Simulation summary

In₂Ba₇Se₆F₈ (C2/m, #12) by r²SCAN => electron effective mass 0.41 m0
intermetallic Ca₂Ag₂Al₃ (C2/m, #12), Zn substitutional on Ag, site fraction 1/12 by HSE06 => density of states within about 0.4 eV of the Fermi energy 0.365 states/eV per atom
Cd2Zn3S2Se3 (R3m), +1% biaxial strain in the (11-20) plane by r²SCAN => atomic volume 24.0 Å³/atom
zircon-type lutetium orthovanadate by TASK => excess of the minimum direct energy gap over Eg (DFT, TASK functional) 0.00 eV
Mo₃PN₄ (P6₃mc, #186), spin-unpolarized by r2SCAN+rVV10 => theoretical density 7.59 g/cm³, E_coh 5.41 eV/atom, N(EF) 0.321 per eV per atom
CaBiMgO4 (Imma) by HSE06 => theoretical Eg (with SOC) 0.00 eV
intermetallic MoRhPt₆ (C2/m, #12) by r²SCAN => CIE L* 89, a* (CIELAB colour) 0.00, CIELAB yellow-blue coordinate b* 3, CIELAB chroma 3
BaMg₂Si₂ (barium magnesium silicide) (I4/mmm, #139), Al substitutional on Mg, site fraction 1/10 by r2SCAN+SOC => substitution energy E_sub 0.34 eV
Ba₂HoB₂O₆Cl (P2₁/m, #11) by r²SCAN => electron Fröhlich coupling constant 4.28, conduction-band polaron binding energy 196 meV, effective mass of the electron polaron 3.0 m0, αh 7.96, mean longitudinal optical phonon energy 43 meV
NaCl-type strontium selenide(110) slab, terminated by SrSe over SrSe by r2SCAN+rVV10 => energy of occupied surface states above the valence band maximum 0.52 eV, average surface stress (fxx + fyy)/2 (positive in tension) 0.5 N/m
intermetallic CrPd₇Cu₄ (C2/m, #12) by r²SCAN => occupation n_3d per Cr atom 4.8, chromium 3d band centre (filled states only, Fermi level at zero) -1.88 eV, occupation n_4d per Pd atom 9.4, palladium 4d band centre (filled states only, Fermi level at zero) -2.61 eV, occupation n_3d per Cu atom 9.8, copper 3d band centre (filled states only, Fermi level at zero) -2.13 eV
BaMgSe₂O₈ (R3̄, #148), n-type conduction by r2SCAN+SOC => peak relaxation-time-normalized power factor at 300 K 3.0 ×10¹⁰ W/(m K² s), peak relaxation-time-normalized power factor at 600 K 8.2 ×10¹⁰ W/(m K² s), peak relaxation-time-normalized power factor at 900 K 14 ×10¹⁰ W/(m K² s)
orthorhombic chromium arsenide by rev-vdW-DF2 (remark: in its own antiferromagnetic order) => net magnetic moment μ 0.00 μB/atom; vs expt.: CrAs (zincblende, F-43m): saturation moment per atom = 1.5 μB (film, 300 K, epitaxial on GaAs(001), field in plane, SQUID magnetometry)
SnK₂As₂Se₆ (P3̄, #147) by r2SCAN+rVV10 => B/G 1.98, longitudinal elastic wave velocity (vl) 3.37 km/s, transverse wave speed cT 1.85 km/s, Debye sound velocity vD 2.06 km/s, characteristic Debye temperature Θ 201 K, minimum lattice thermal conductivity 0.42 W/m-K
intermetallic La₈NiAl₂ (C2/m, #12) by r²SCAN => La 5d PDOS at EF (states/eV/La atom) 0.94, La 4f PDOS at EF (states/eV/La atom) 0.12, Ni 3d PDOS at EF (states/eV/Ni atom) 0.39, Al 3p PDOS at EF (states/eV/Al atom) 0.29
Y₂BaGeN₄ (Cmcm, #63) by r²SCAN => Vzz(Ba) 13.5 ×10²¹ V/m², barium electric field gradient (EFG) asymmetry parameter 0.26, modulus of the barium nuclear quadrupole coupling e²Qq/h 77.2 MHz, highest-frequency Ba NQR line 39.1 MHz, Vzz(Y) 4.69 ×10²¹ V/m², yttrium electric field gradient (EFG) asymmetry parameter 0.37
hafnium disulfide (R3̄m, #166), at 1.5 GPa by rev-vdW-DF2 (remark: without LO-TO splitting) => highest-frequency Γ mode without LO–TO splitting 334 cm-1; vs expt.: HfS2 (1T, P-3m1) at ambient pressure: highest zone-centre phonon = 337.4 cm⁻¹ (single crystal, 300 K, Raman scattering)
lithium tantalate (C2/m, #12) by r²SCAN => spin-orbit-corrected cohesive energy E_coh 6.40 eV/atom
Ca₃SnS₄ (calcium tin sulfide) (P4/mmm, #123), (001) surface plane, terminated by half a plane of SnS over CaS, from the bulk band edges by HSE06 => surface electron affinity 3.58 eV
LaGe2 (I41/amd), on the lattice of LaSi2 by PBEsol => lowest zone-centre optic mode frequency (negative when imaginary) 63.22 cm-1
potassium bismuth sulfide (112̄0)/KLaTe₂(101̄1) stack by r2SCAN+rVV10 => work of separation per unit area 0.46 J/m2, smallest cross-interface atomic separation 2.80 Å, interface dipole potential -0.34 eV
Sc₈CSe₄S₃ (R3̄m, #166) by r²SCAN => reflectance at a wavelength of 450 nm 24 %, reflectance at a wavelength of 550 nm 23 %, reflectance at a wavelength of 633 nm 38 %, reflectance at a wavelength of 650 nm 41 %
Ga₆AsN₅ (P31m, #157) by PET-MAD-S 1.6 (machine-learned potential) => formation energy -0.47 eV/atom
tellurium trioxide (Pnma, #62), at a temperature of 300 K by r²SCAN => lattice thermal conductivity along the a axis within a single 100 nm grain 23 W/m-K, lattice contribution to the thermal conductivity along b within one grain of size 100 nm 22 W/m-K, lattice thermal conductivity along the c axis within a single 100 nm grain 21 W/m-K